Calculated properties

formula; space group; case; theory; remark; result; measured
V2CrO6; P-1; -; r²SCAN+U; -; "m_e* (DOS) 7.4 m₀; N_C (300 K) 5.1e+20 cm^-3; E(next same-spin CB) − E(lowest CB) 0.06 eV; m_h 4.8 m₀; valence-band density-of-states effective mass 4.3 m₀; effective density of states in the valence band at 300 K 2.2e+20 cm^-3"; -
NiPd6Ga2; Fmmm; -; r2SCAN; -; heat of formation -0.42 eV/atom; -
CeB6 (cerium hexaboride); Pm-3m; -; rVV10; -; magnetization M 0.00 μB per atom; -
CoNi2Se6; C2/m; -; r²SCAN+rVV10; -; "occupation n_3d per Ni atom 8.6; centre of gravity of the occupied Ni 3d states with respect to the Fermi energy -2.78 eV; occupation n_3d per Co atom 7.7; centre of gravity of the occupied Co 3d states with respect to the Fermi energy -1.73 eV; occupation n_4p per Se atom 4.3; centre of gravity of the occupied Se 4p states with respect to the Fermi energy -3.54 eV"; -
Rb2AsBr5; I4mm; -; r²SCAN+rVV10; -; effective hole mass parallel to the ab plane 1.4 m₀; -
In2ZnSe3S; P1; -; r²SCAN+rVV10; -; "magnitude of the S quadrupole coupling constant 14.9 MHz; highest zero-field quadrupole resonance frequency of the S nuclei 7.62 MHz"; -
PdSrSi(201) slab; P2_13; -; r2SCAN; -; E_vac − E_F 3.54 eV; -
perovskite CrInO3; -; absolute temperature 600 K; r²SCAN+U; -; "lattice thermal conductivity (κ_l) along [100] 2.6 W/m·K; b-axis lattice thermal conductivity 2.1 W/m·K; κ_lat (c axis) 2.0 W/m·K"; -
Li2Ti6O13; C2/m; Ti on Li's site; r²SCAN with HSE06 band edges; -; "ε(2+/3+) − E_v 2.29 eV; E_c − ε(2+/3+) 2.34 eV"; -
delafossite CuYO2(11-20) slab; R-3m; CuYO2 termination above CuYO2, from the bulk band edges; r2SCAN; -; surface IP 4.15 eV; -
VPu2Rb2Se6; C2/m; -; r²SCAN+rVV10; -; "E_hull 56 meV per atom; cohesive energy per atom 4.26 eV/atom; ρ 5.81 g/cc; DFT+SOC formation energy -1.518 eV/atom"; -
KTl2CrBr6; R-3; -; r²SCAN+U+rVV10; -; "shortest Cr–Br distance 2.52 Å; shortest K–Br distance 3.16 Å; shortest Tl–Br distance 3.34 Å"; -
Cu2RbS3; C2/m; -; HSE06; -; calculated bandgap energy 1.54 eV; -
ZnAg2SiTe4; I-42m; absolute temperature 300 K; r²SCAN+rVV10; -; "frequency at 50% cumulative lattice thermal conductivity for 100 nm grains 39 cm⁻¹; frequency at 90% cumulative lattice thermal conductivity for 100 nm grains 91 cm⁻¹"; -
Re on BAs(110); -; -; r2SCAN; -; interfacial energy 2.03 J/m²; -
RaCuFeCmO5; P4mm; -; r²SCAN+U; -; "average Bader volume per Ra atom 24.7 Å^3; average Bader volume per Cu atom 10.3 Å^3; average Bader volume per Fe atom 8.7 Å^3; ⟨V_Bader⟩(Cm) 16.1 Å^3; average Bader volume per O atom 12.6 Å^3"; -
AuNbZr; P4/nmm; -; r2SCAN; -; calculated energy gap including spin-orbit interaction 0.00 eV; -
InZnZr; C2/m; -; r2SCAN; -; "EFG tensor eigenvalue V_zz for Zr -4.09 ×10²¹ V/m²; η_Q(Zr) 0.16; magnitude of the Zr quadrupole coupling constant 17.4 MHz; highest zero-field quadrupole resonance frequency of the Zr nuclei 5.20 MHz; EFG tensor eigenvalue V_zz for Zn 3.31 ×10²¹ V/m²; η_Q(Zn) 0.78"; -
InBr2 (indium dibromide); Pnna; (001) surface, 10.3-Å-thick slab; HISS; -; calculated E_g^dir 4.080 eV; -
P-6m2 NbN(10-12) on Fm-3m CaO(100); -; -; r²SCAN+rVV10; this method failed a lab check: work of separation; ideal work of separation (W_sep) 1.55 J/m²; -
Cu5Ge; R32; -; r2SCAN; -; bulk modulus K 151 GPa; -
Ag2SiTe3; Cc; -; r2SCAN; -; shortest nearest-neighbor distance 2.486 Å; -
Ba2N (dibarium nitride); R-3m; -; r²SCAN+rVV10; -; atomic volume 34.7 Å^3/atom; volume 35.03 Å³/atom (293 K, diffraction)
Cd2Sr3O5; Immm; -; MACE-MPA-0 (machine-learned potential); -; "Hill-averaged shear modulus G_H 37.20 GPa; isotropic Young's modulus in the Voigt–Reuss–Hill (VRH) scheme 96.34 GPa; ν_VRH 0.295; longitudinal sound speed in the polycrystalline material 4.753 km/s; speed of sound (shear waves, polycrystal) 2.564 km/s; Debye temperature derived from elastic moduli 333.6 K"; -
MgP2; P2_1/c; -; r2SCAN; -; stiffness matrix element C46 3.9 GPa; -
Sn4Ca3SrO12; Pm; -; r2SCAN; -; "stiffness matrix element C44 98.1 GPa; stiffness matrix element C55 88.9 GPa; stiffness matrix element C66 81.9 GPa; stiffness matrix element C15 -4.0 GPa; stiffness matrix element C25 -0.3 GPa; stiffness matrix element C35 -1.5 GPa"; -
CaAsP2; P-1; -; PBEsol; -; heat of formation -0.59 eV/atom; -
Np3MgNa4N8; R-3m; -; r2SCAN; -; electron effective mass m* 3.80 m₀; -
Rh6Sr2P5; I4/mmm; -; r2SCAN; -; "CIELAB lightness 74; redness (a*) -1; CIELAB b* (+ yellow, − blue) 4; C* (CIELAB color) 4"; -
HfSrF6; P2_1/c; conduction-band electrons; r²SCAN+SOC; -; "thermopower S with 1e+18 carriers/cm³ at 300 K -540 uV/K; thermopower S with 1e+19 carriers/cm³ at 300 K -345 uV/K; thermopower S with 1e+20 carriers/cm³ at 300 K -174 uV/K; thermopower S with 1e+21 carriers/cm³ at 300 K -71 uV/K"; -
Sc2AgAu; P4/mmm; -; r2SCAN; -; "stiffness matrix element C11 164 GPa; stiffness matrix element C12 58.9 GPa; stiffness matrix element C13 86.6 GPa; stiffness matrix element C33 136 GPa; stiffness matrix element C44 53.5 GPa; stiffness matrix element C66 24.8 GPa"; -
P21/m Ir4Si5(001) on P63/m Nb3Se4(11-20); -; -; r²SCAN+rVV10; -; "ideal work of separation (W_sep) 1.46 J/m²; shortest distance across the interface 2.47 Å; contact potential difference V_CPD -0.0479 eV"; -